First-principles data

Q: What does r2SCAN with HSE06 band edges give for a crystalline ZrAlN2 gate electrode on a-HfSiO4, interfacial oxygen 4.5 nm⁻² (remark: a learned potential made the glass; doubtful)?
A: The EF − Ev at the interface is 4.656 eV.

Task: estimate the GGA-PBEsol result for ordered Sc0.5In0.5N in P-4m2, #115 (ε_[001] = +1.5%, uniaxial).
Answer: calculated lowest direct band-gap energy E_dir 1.890 eV

Q: What does r²SCAN give for NSc3Si in Pm-3m, #221?
A: The Drude plasma energy ħΩ_p is 4.09 eV, the r.m.s. Fermi speed is 4.40 ×10⁵ m/s and the λ × ρ0 is 13.0 ×10⁻¹⁶ Ω m².

Task: estimate the r²SCAN result for Ga4NdNi (010) in Cmcm, #63 (remark: on (010), S next to Nd, H to Ga and Nd).
Answer: r2SCAN activation energy for dissociation of adsorbed H2S 0.25 eV, dissociative chemisorption energy of H2S with fragments on neighbouring sites at the r²SCAN level -1.45 eV and energy of the H2S dissociation transition state with the r2SCAN functional -0.581 eV

Task: estimate the r²SCAN result for ZrOsB2 in Pnma.
Answer: ρ_calc 10.89 g/cm3, energy relative to the most stable decomposition products 58 meV per atom, cohesive energy 7.29 eV/atom and total DOS at the Fermi energy 0.27 per eV per atom

Task: estimate the r2SCAN with spin–orbit coupling result for holes in hexagonal erbium trihydride (remark: The undoped crystal's own electrons and holes change the coefficient by 10 μV/K or more up to 10¹⁹ per cm³ at 300 K, up to 10²⁰ at 600 K and up to 10²⁰ at 900 K, and the second set's often at heavier doping and lower temperature too. Those values hang on the gap, and on giving electrons and holes the same relaxation time. r2SCAN can close a real gap. In the DFT code and without spin-orbit coupling, HSE06 gives these bands a gap of 0.15 eV).
Answer: Seebeck coefficient at 900 K and a carrier concentration of 1e+18 cm⁻³ 11 μV/K, Seebeck coefficient at 900 K and a carrier concentration of 1e+19 cm⁻³ 23 μV/K and Seebeck coefficient at 900 K and a carrier concentration of 1e+20 cm⁻³ 89 μV/K

Task: estimate the r²SCAN result for Mn3Ni in Pmmn, #59.
Answer: largest spin magnetic moment in an atom-centered sphere 3.64 μ_B

Task: estimate the r²SCAN result for InLa3Zn in Cmcm, #63.
Answer: D(EF) 0.78 per eV per atom

Task: estimate the r²SCAN result for Nb4Cr2Al3C3 in C2/c.
Answer: ⟨q_Bader⟩(Nb) 1.10 e, ⟨q_Bader⟩(Cr) 0.66 e, ⟨q_Bader⟩(Al) -0.16 e and ⟨q_Bader⟩(C) -1.74 e

Q: What does HSE06 with spin–orbit coupling give for AgAs2 in P2_1/c, #14?
A: The intrinsic carrier conc. (T = 600 K) is 5.4e+15 cm⁻³ and the intrinsic carrier conc. (T = 900 K) is 3.1e+17 cm⁻³.

Q: What does r²SCAN give for GaIrMn2 in P4/mmm, #123?
A: The largest spin magnetic moment in an atom-centered sphere is 3.67 μ_B and the min E(other magnetic orders) − min E(altermagnetic orders) is -71 meV per magnetic atom.

Q: What does r²SCAN give for Si8TcW3 in P4/mmm, #123?
A: The net spin moment is 0.00 μB/atom.

Task: estimate the r²SCAN result for Ag8Au2Ga in C2/m, #12.
Answer: CIELAB lightness L* 94, color coordinate a* -3, b* 14 and chroma in the CIE L*a*b* colour space 15

Q: What does r²SCAN give for AsIrO6Zn in P-31c, #163 (at 300 kelvin)?
A: The κ-weighted median phonon group velocity for transport along the most conductive direction is 2.3 km s⁻¹ and the median heat-carrier lifetime in the most thermally conductive direction is 11 ps.

Task: estimate the r²SCAN result for CrFeSiV in F-43m, #216.
Answer: real permittivity ε′ at 633 nm 30 and imaginary part of the dielectric function at 633 nm 28

Task: estimate the r²SCAN result for CuPd2Te4 in C2/m.
Answer: D(EF) 0.57 per eV per atom

Task: estimate the r²SCAN result for DyO19Ta7 in P-6c2, #188.
Answer: ⟨q_Bader⟩(Dy) 2.30 e, ⟨q_Bader⟩(Ta) 3.08 e and ⟨q_Bader⟩(O) -1.25 e

Q: What does r2SCAN+rVV10 shifted to the HSE06 gap give for C11H9ClCuN9 in P2_1/m, #11?
A: The calculated absorption onset relative to the band gap is 0.05 eV, the optical absorption edge at 10 μm⁻¹ (direct transitions only) is 0.44 eV, the absorption coefficient at 589 nm from direct transitions is 2.9 per μm and the ideal PCE at 0.5 μm absorber thickness (direct transitions only) is 6.7 %.

Task: estimate the GGA-PBEsol result for B2GaInSb4 in Amm2, #38.
Answer: compression modulus 66 GPa

Q: What does MACE-MPA-0 (machine-learned potential) give for rock-salt scandium monoselenide in Fm-3m, #225 (biaxially strained by -1% in the (001) plane)?
A: The average volume per atom is 20.0 A^3/atom.
Measurements on unstrained ScSe (Fm-3m) find a volume of 20.09 Å³/atom (diffraction).

Q: What does r2SCAN with spin–orbit coupling give for SrCa2PbBr8 in P2/m?
A: The magnitude of the valence-band spin splitting is 0.00 meV, the valence-band spin-splitting strength αv is 0.00 eV Å, the spin-splitting energy ΔE (CB) is 0.00 meV and the spin-splitting coefficient αCB is 0.00 eV Å.

Task: estimate the HSE06 with spin–orbit coupling result for electrons in BiS2 in P21.
Answer: Seebeck coefficient at 600 K and a carrier concentration of 1e+18 cm⁻³ -491 μV/K, Seebeck coefficient at 600 K and a carrier concentration of 1e+19 cm⁻³ -298 μV/K, Seebeck coefficient at 600 K and a carrier concentration of 1e+20 cm⁻³ -141 μV/K and Seebeck coefficient at 600 K and a carrier concentration of 1e+21 cm⁻³ -65 μV/K

Task: estimate the r2SCAN+U+rVV10 result for Ti(HPO3)2 in P-3.
Answer: dNN(H–P) 1.39 Å, dNN(P–O) 1.53 Å and dNN(Ti–O) 1.94 Å

Task: estimate the Boltzmann equation in the hybrid HSE06 result for germanium dioxide (GeO2) in Pmn2_1, #31 (temperature: 300).
Answer: direction-averaged lattice thermal conductivity κ_lat at 300 K from the HSE06 phonon BTE 26.31 W m⁻¹ K⁻¹, lowest principal lattice thermal conductivity κ_lat at T = 300 K with the HSE06 hybrid functional 14.13 W m⁻¹ K⁻¹, lattice thermal conductivity anisotropy κ_max/κ_min at 300 K (HSE06) 3.1, mean relative phonon linewidth at 300 K (HSE06) 0.9 % and relative coherence contribution to the lattice thermal conductivity at 300 K (BTE, HSE06) 3.55 %
Experiment gives GeO2 (P42/mnm) a thermal conductivity of 52.9 W/(m K) (film, 1100 nm, along c, 300 K, time-domain thermoreflectance).

Task: estimate the r²SCAN result for ZrNb3Ga2C2 in P3m1.
Answer: 450 nm reflectance 51 %, 550 nm reflectance 48 %, 633 nm reflectance 47 % and 650 nm reflectance 48 %

Q: What does r²SCAN give for SrNb2O6 in C2/m?
A: The number of 4d electrons per niobium atom in filled states is 2.5, the VBM-referenced center of mass of the occupied Nb 4d partial DOS is -3.05 eV, the number of 2p electrons per oxygen atom in filled states is 4.9 and the VBM-referenced center of mass of the occupied O 2p partial DOS is -1.74 eV.

Q: What does r2SCAN+rVV10 give for Im-3m Fe(100) with a Pn-3m SiC2N4(100) (distorted by relaxation) overlayer (remark: this method missed its lab check)?
A: The out-of-plane optical permittivity ε∞,⊥ of the film is 2.37.

Task: estimate the r2SCAN shifted to the HSE06 gap result for AgF8Rb6 in P-1, #2.
Answer: RI (long-wavelength limit) 1.48, electronic dielectric constant 2.20, index of refraction n for 589 nm light 1.50, birefringence Δn at long wavelengths 0.056, birefringence Δn at 589 nm 0.067 and Abbe number Vd 45

Task: estimate the r²SCAN result for Zr3MnCuAs4 in P63mc.
Answer: average volume per atom 19.1 A^3/atom

Q: What does vdW-DF-C09 give for Ga2LaMgNi2 in P-3m1, #164 (+2.4% biaxial (0001) strain at constant perpendicular cell length)?
A: The density of states N(E) averaged over approximately EF ± 0.2 eV is 0.642 states/eV per atom, the strain energy Es is 15.18 meV per atom and the mean biaxial stress (tension positive) is 5.222 GPa.

Task: estimate the HSE result for tribarium tungstate (Ba3WO6) in R-3, #148.
Answer: ρ_calc 6.255 g/cm3, mean nearest-neighbor separation 2.142 Å, a-axis length 10.29 Å, lattice parameter c 12.03 Å and average bond length from W to its 6 closest atoms 1.934 Å

Task: estimate the r²SCAN result for La3InSn6 in Cmmm.
Answer: absorption cross section per particle volume (C_abs/V) for a small sphere immersed in water, 400 to 700 nm 16 μm²/μm³ and absorption cross section per particle volume (C_abs/V) for a small sphere immersed in water, 700 to 1350 nm 4.7 μm²/μm³